DFT results

Crystal	Symmetry	System	Functional	Result	measured
monoclinic CsSbSe2	P2_1/c	-	optB86b-vdW	average volume per atom 35.1 Å³/atom	volume = 35.65 Å³/atom (diffraction)
triclinic Cu2NiV3(PO4)6	P1	-	r2SCAN+U	nickel site moment 1.71 μ_B	-
Ca3Al3NbSi2O14	P321	(10-10) surface, ending in O over Ca, from the bulk band edges	r2SCAN	E_vac − E_CBM 3.32 eV	-
monoclinic Y2ZnMnO6	C2/m	vanadium replacing Mn, site fraction 1/4	PBEsol	calculated energy gap between occupied and unoccupied states 0.077 eV	-
hexagonal Zr6CrSn2	P-62m	-	r2SCAN	net magnetic moment μ 0.00 μ_B/atom	-
orthorhombic SrV10O15	Cmce	-	r2SCAN+U	ρ 5.00 g/cc; energy above the lowest-energy combination of other phases -17 meV/atom	-
BaNb0.25Sn0.75O3	Pm-3m	random alloy	r2SCAN	energy of mixing 11.0 meV/atom; Ω (regular solution model) 0.293 eV per shared site; spin magnetisation per atom 0.04 μ_B/atom; ρ 6.97 g/cc; relative volume of mixing ΔV_mix/V_Vegard 1.1 %	-
rhombohedral SrAu6Ge	R-3m	-	r2SCAN	plasma frequency ωp 4.60 eV; √⟨v_F²⟩ 7.27 ×10⁵ m/s; resistivity–mean free path product (ρλ) 18.1 ×10⁻¹⁶ Ω m²; ωp,min 3.47 eV; ωp,max 5.07 eV; product of bulk resistivity and mean free path (ρ0λ) along the optimal axis 15.7 ×10⁻¹⁶ Ω m²	-
Sr2MgP2	Cmc21	-	PBEsol	lowest zone-centre optic mode frequency (negative when imaginary) 85.36 1/cm; one-third of the trace of the high-frequency dielectric tensor 8.059; lattice thermal conductivity (κxx + κyy + κzz)/3 at 300 K 3.319 W m-1 K-1; average lattice thermal conductivity of the isotopically pure crystal at 300 K 3.345 W m-1 K-1; isotropically averaged refractive index n(λ → ∞) 2.839	-
trigonal Zr4Sn2CN	P-3m1	-	r2SCAN	C11 240 GPa; C12 87.4 GPa; C13 93.1 GPa; C33 262 GPa; C44 96.6 GPa; C14 0.1 GPa	-
Y3Te2Se2	C2/m	-	r2SCAN+rVV10, from the Fermi surface	mean plasma frequency 3.03 eV	-
orthorhombic ordered Zn0.2Cd0.8S0.2Se0.8	Imm2	-	r2SCAN+D4	CBM effective mass 0.11 m_e	-